Calculated properties

[OFR2] Si3C in P6_3mc, hexagonal, with the lattice vectors of Ge3C: electronic density of states near the Fermi level (within about 0.2 eV) = 0.109 states/eV per atom
[SevenNet-l3i5 (machine-learned potential)] intermetallic V3Cr2 in R-3m, rhombohedral: K0 = 216 GPa
[Boltzmann equation in r²SCAN] Ag2MgGeTe4 in I-4, tetragonal: proportion of κL due to wave-like phonon tunnelling at room temperature (Boltzmann equation, r2SCAN) = 7.63 %, max-to-min anisotropy ratio of the phonon thermal conductivity at room temperature from r²SCAN BTE calculations = 1.01, lowest directional κL at room temperature (r2SCAN, phonon BTE) = 1.03 W m⁻¹ K⁻¹, r2SCAN BTE mode-averaged phonon linewidth normalized by frequency at room temperature = 3.99 %, isotropic average of the lattice thermal conductivity tensor at room temperature (Boltzmann transport, r2SCAN meta-GGA) = 1.04 W m⁻¹ K⁻¹
[HSE06] PdPbS in Pca21: calculated E_gap = 0.0 eV
[r2SCAN] intermetallic Fe3Ni6Zn in P2_1/m, monoclinic: heat of formation = -0.1 eV atom⁻¹
[OFR2] niobium ruthenium phosphide (NbRuP) in F-43m, cubic: conduction-band effective mass = 0.29 m₀
[r²SCAN+SOC] BaSb2 in P21/m, holes (remark: The undoped crystal's own electrons and holes change the coefficient by 10 μV/K or more up to 10²⁰ per cm³ at 300 K, up to 10²⁰ at 600 K and up to 10²⁰ at 900 K, and the second set's often at heavier doping and lower temperature too. Those values, of which some even have their sign reversed, hang on the overlap, and on giving electrons and holes the same relaxation time. r2SCAN can close a real gap. HSE06 gives these bands no gap): maximum S²σ/τ at room temperature = 4.3 ×10¹⁰ W/(m K² s), maximum S²σ/τ at 600 K = 8.9 ×10¹⁰ W/(m K² s), maximum S²σ/τ at 900 K = 9.6 ×10¹⁰ W/(m K² s)
[r²SCAN+U] SrVO3 in Cmcm: volumetric mass density = 3.39 g/cm^3
[HSE06] gadolinium scandium oxide (Gd3ScO6) in Ia-3, cubic: volume per atom = 15 Å³ per atom
[r²SCAN+U+rVV10] Fe(OH)Cl in P2_1/c, monoclinic: E_hull = 0.0 meV/atom, volumetric mass density = 3.26 g/cm^3
[r2SCAN] Sr2B2O5 in P2_1/c, monoclinic: effective mass of holes in the b direction = 1.9 m₀, mh at 34° to [001] = 21 m₀
[r²SCAN+U] Ba4Y2Cu6NiO15 in Cm, monoclinic: volume per atom = 13 Å³ per atom
[HSE06] rock-salt TiC in Fm-3m, +2% uniaxial strain along [111]: volume per atom = 10 Å³ per atom; vs expt.: unstrained TiC (Fm-3m): volume 10.13 Å³/atom (diffraction)
[r2SCAN] sapphire (Al2O3), Y–N complex (YAl–NO): metastable trap level Et − Ev (+2/+1) = 0.32 eV
[r²SCAN+rVV10] strontium nickel gallium germanide (SrNiGaGe2) in I4mm, tetragonal: heat of formation = -0.5 eV atom⁻¹
[r²SCAN with HSE06 band edges] MgCN2 in R-3m, Mg vacancy, in the growth that favours it most (remark: further charges may be stable): charge-state -1 formation energy (EF at the VB maximum) = 6.69 eV, charge-state -2 formation energy (EF at the VB maximum) = 8.37 eV
[r²SCAN+rVV10] SrYScTe4 in P2/m: average on-site force constant of Sr = 65 N/m, average on-site force constant of Y = 108 N/m, average on-site force constant of Sc = 86 N/m, average on-site force constant of Te = 82 N/m
[AMSET (on r²SCAN's bands)] calcium hafnium oxide (Ca2HfO4) in Pbca, orthorhombic: μn (photodiode) = 25.0 cm²/(V s), μp in the photodiode = 2.5 cm²/(V s)
[HSE06] intermetallic LiNbPt2 in P4/mmm, tetragonal, +1% biaxial strain parallel to (001): calculated E_gap = 0.0 eV
[HSE06+SOC] BaInAsO in Pmc21: conductivity-to-relaxation-time ratio (undoped, a direction, 600 K) = 0.00021 ×10¹⁸ per Ω m s, conductivity-to-relaxation-time ratio (undoped, a direction, 900 K) = 0.013 ×10¹⁸ per Ω m s, intrinsic b-axis conductivity normalised by the relaxation time τ at 600 K = 6.4e-05 ×10¹⁸ per Ω m s, intrinsic b-axis conductivity normalised by the relaxation time τ at 900 K = 0.0036 ×10¹⁸ per Ω m s, relaxation-time-normalized electrical conductivity of the undoped crystal parallel to the c axis at 600 K = 0.00016 ×10¹⁸ per Ω m s, relaxation-time-normalized electrical conductivity of the undoped crystal parallel to the c axis at 900 K = 0.0094 ×10¹⁸ per Ω m s
[PBEsol] RbAgH3 in I4/mmm: K0 = 18 GPa
[r2SCAN] Rb3Y(BO3)2 in P-3m1: electric field gradient (EFG) Vzz at oxygen nuclei = -6.84 ×10²¹ V/m², quadrupole asymmetry parameter for oxygen = 0.62, unsigned quadrupole coupling constant (QCC) of O = 4.23 MHz, maximum oxygen nuclear quadrupole resonance (NQR) frequency = 1.19 MHz
[r2SCAN] silver iridium oxide (Ag2Ir3O8) in C2/m, monoclinic: Ag 4d PDOS at EF (states/eV/Ag atom) = 0.21, Ir 5d PDOS at EF (states/eV/Ir atom) = 0.85, O 2p PDOS at EF (states/eV/O atom) = 0.28
[r2SCAN] Y2MgAl in Fm-3m: wavelength of the dip in reflectivity = 390 nm, reflectance at the dip = 49 %
[BEEF-vdW] intermetallic MnCu4Sn in R3m, rhombohedral: calculated E_gap = 0.0 eV
[LAK] Ga3Sc5N7P in P3m1, trigonal, with the lattice vectors of Ga3Al5N7P: calculated direct band gap = 0.671 eV
[phonons at Γ and the response to a field (r²SCAN+rVV10)] Sn2P2Se6 in Pc: DC dielectric constant specified in the AMSET settings = 28.6, ħω_po = 15 meV
[r2SCAN] intermetallic EuPaIr2 in Pmmn, orthorhombic: 5f orbital population per Pa atom (occupied states) = 1.6, DOS-weighted average of E − EF over occupied Pa 5f states = -2.28 eV, 5d orbital population per Ir atom (occupied states) = 7.8, DOS-weighted average of E − EF over occupied Ir 5d states = -3.02 eV
[r2SCAN] Nb8Mo in I4/mmm: calculated E_gap = 0.0 eV
[r2SCAN] aluminum tungsten oxide (Al2WO6) in P-31m, trigonal: conduction-band effective mass = 2.30 m₀
[r2SCAN] Ti2PbC in P63/mmc, (0001) surface, ending in Pb over Ti: vacuum work function = 4.8 eV
[r2SCAN] barium platinum silicide (BaPt5Si2) in Immm, orthorhombic (remark: metallic, and in good metals electrons carry most of the heat): B/G = 2.29, longitudinal sound velocity vL = 3.96 km s⁻¹, S-wave velocity VS = 2.08 km s⁻¹, average sound velocity = 2.33 km s⁻¹, θD = 266 K, amorphous limit of the lattice thermal conductivity = 0.66 W m⁻¹ K⁻¹